DFT results

[r2SCAN meta-GGA] KNbO(P2O7) (P21/c): electron effective mass along a = 1.1 m_0
[r²SCAN+rVV10] CsLiMnTe2 (I-4m2, no. 119): energy above the hull (EAH) = 0.0 meV per atom, E_coh = 3.27 eV/atom, crystallographic density Dx = 4.71 g/cm^3, energy of formation including the spin-orbit interaction = -1.090 eV/atom
[r²SCAN+rVV10] Y5Ge3N (P63/mcm), (10-12) surface: work function φ = 2.85 eV
[r²SCAN+rVV10 with HSE06 band edges] P63mc CdSe(11-20) on C2/c BiVO4(010): valence-band edge of CdSe above that of BiVO4 = 1.38 eV
[HSE06 hybrid DFT] α-Y2TiO5, F substitutional on O (F_O), 4c position, (x, y, z) = (0.49, 0.25, 0.11) (remark: further charges may be stable): E(+1/0) - E_VBM = 4.44 eV, E_CBM - E(+1/0) = 0.74 eV
[r2SCAN meta-GGA] Pd3Se4 (Fd-3m): free-carrier plasma energy without interband screening = 2.82 eV, lowest volume plasmon energy Ep = 5.49 eV, Q_LSP (−ε′/ε″) at 633 nm = 0.28, absorptance averaged over the solar spectrum in the opaque limit = 41 %, visible light transmittance of a 10 nm film = 28 %, ⟨ε2^inter⟩ (800–2500 nm) = 36
[DD-r²SCANH] zinc-blende MgTe, (111) in-plane biaxial strain of -1%: calculated electronic band gap = 3.95 eV [expt.: unstrained MgTe (F-43m): band gap 3.5 eV (quoted in the Experimental column of Table 1)]
[r²SCAN+rVV10] BaZnMnTe3 (Cmcm): a-axis hole mass mh,a = 0.34 m_0, mh* (∥ b) = 1.9 m_0
[AMSET (on r²SCAN's bands)] ZnAlAsTe (R3m, no. 160), light: sun, lifetime: 1, gap: HSE06, bands: semilocal: electron mobility μn in the solar cell = 909.7 cm² V⁻¹ s⁻¹, hole mobility in the cell = 237.7 cm² V⁻¹ s⁻¹
[r2SCAN meta-GGA] Fe2AlB2 (Cmmm, no. 65): root-mean-square displacement of iron atoms along a at 298 K = 0.054 angstrom, b-axis RMS displacement of Fe at 298 K = 0.053 angstrom, rms vibrational amplitude of iron in the c direction at 298 K = 0.052 angstrom, root-mean-square displacement of aluminum atoms along a at 298 K = 0.068 angstrom, b-axis RMS displacement of Al at 298 K = 0.054 angstrom, rms vibrational amplitude of aluminum in the c direction at 298 K = 0.068 angstrom
[r²SCAN+D3(BJ)] Nb2WSe4S2 (Cm, no. 8) (remark: doubtful: the cell and its end members may not have kept one structure): excess enthalpy over a mechanical mixture of C2/m Nb2WSe6 and C2/m Nb2WS6 = -7.679 meV per atom
[r²SCAN+rVV10] Cs2LiRuCl6 (P-3m1, no. 164): mean force-constant self-term for Cs = 28 N/m, mean force-constant self-term for Li = 30 N/m, mean force-constant self-term for Ru = 285 N/m, mean force-constant self-term for Cl = 75 N/m
[OFR2] Zr6GeSb (Pm-3, no. 200): mean atomic volume = 20.9 A^3/atom
[r2SCAN meta-GGA] TaV2Mo8 (C2/m): bandwidth of hyperbolic dispersion = 0.00 eV, ⟨ε2^inter⟩ (800–2500 nm) = 42
[r2SCAN meta-GGA] La6MgIn (P-6m2, no. 187): mean atomic volume = 33.5 A^3/atom
[r²SCAN+rVV10] Rb3LaNp2Te6 (C2/m): magnetic polarization J = 0.20 T
[r2SCAN meta-GGA] Y6VO12(21-31) surface (R-3, no. 148): specific surface energy = 0.67 J m-2
[r2SCAN meta-GGA] Ba2TiSi2O8 (P4bm, no. 100), Ti 2p core level, reference: titanium, in space group 194: BE relative to the VBM = 455.09 eV, ΔBE = 1.29 eV, core-level binding energy shift due to initial-state effects = -1.35 eV, final-state part of the XPS binding energy shift = 2.64 eV
[HSE06 hybrid DFT] Li3NpS3 (R-3): calculated electronic band gap = 2.54 eV
[r2SCAN meta-GGA] Mn6Co5Zn (Cmmm): magnetic polarization J = 2.14 T, electron spin polarisation at εF = 70 %
[r²SCAN+rVV10 with HSE06 band edges] orthorhombic NiFe2O4 (100) [spinel (110)]/tetragonal SnO2 (100) heterojunction: valence-band edge of NiFe2O4 above that of SnO2 = 1.95 eV, conduction-band edge of NiFe2O4 above that of SnO2 = 1.61 eV
[r2SCAN meta-GGA] Fe3Pb(001) surface (Pmmn, no. 59): work function φ = 4.33 eV
[r²SCAN with spin–orbit coupling] Bi2Sn3Te2S4 (R-3m, no. 166) (remark: The undoped crystal's own electrons and holes change the coefficient by 10 μV/K or more up to 10¹⁹ per cm³ at 300 K, up to 10²⁰ at 600 K and up to 10²⁰ at 900 K, and the second set's often at heavier doping and lower temperature too. Those values hang on the gap, and on giving electrons and holes the same relaxation time. r2SCAN usually makes a gap too narrow. HSE06 gives these bands a gap of 0.12 eV): undoped conductivity σ along lattice vector a divided by scattering time τ at room temperature = 0.87 ×10¹⁸ per Ω m s, undoped conductivity σ along lattice vector a divided by scattering time τ at 600 K = 3.4 ×10¹⁸ per Ω m s, undoped conductivity σ along lattice vector a divided by scattering time τ at 900 K = 6.8 ×10¹⁸ per Ω m s
[r2SCAN meta-GGA] La2ReO5 (I4/m), (121) surface: specific surface energy = 1.03 J m-2